Computed values

cesium thallium cobalt chloride CsTlCo2Cl6 [No. 15] by r2SCAN+U+rVV10 => net moment 0.00 μB/atom
CaPd4Zn2Al intermetallic [No. 166] by r²SCAN => interband ε2 (0.5 eV) 78, interband ε2 (0.75 eV) 36, interband ε2 (1 eV) 20, interband ε2 (1.25 eV) 9.9, interband ε2 (1.5 eV) 9.4, interband ε2 (2 eV) 10
CuZn2BS4 [No. 82] by r²SCAN => energy of formation -0.70 eV/atom
CsIO3 [No. 160], based on the r2SCAN crystal structure by G0W0 and the Bethe-Salpeter equation, for the lowest exciton, which may be dark or indirect => calculated optical gap 4.80 eV; vs experimental value: band gap 4.2 eV (powder)
amorphous Te52Se43Ge5 by r2SCAN+rVV10 (remark: a learned potential made the glass; its conductivities tend to be high) => Cahill-Pohl minimum thermal conductivity at 300 K 0.22 W/(m K), Cahill-Pohl minimum thermal conductivity at high temperature 0.22 W/(m K), longitudinal speed of sound 2.04 km/s, transverse speed of sound 1.05 km/s
Ba6Sc2Al4O15 [P2/c], Sc on Al's site, site 4g at 0.25 0.25 0.05, in the growth that favours it most by r2SCAN with HSE06 band edges (remark: further charges may be stable) => formation energy with Fermi level at valence band top (charge -1) 5.38 eV, formation energy with Fermi level at valence band top (charge -2) 10.57 eV
manganese gallium aluminum carbide Mn4GaAlC2 [No. 187] by r²SCAN => resistivity times mean free path along worst axis 28.2 ×10⁻¹⁶ Ω m²
Mn3Al4 [Immm] by r²SCAN (remark: the magnetic order is undecided) => net moment 0.00 μB/atom